| formula | symmetry | measured | method | volume [Å³/atom] |
|---|---|---|---|---|
| CaO | P63/mmc | CaO (Fm-3m): volume = 13.92 Å³/atom (300 K, diffraction) | r2SCAN | 16 |
| CaS3U | Pnma | - | r2SCAN | 23 |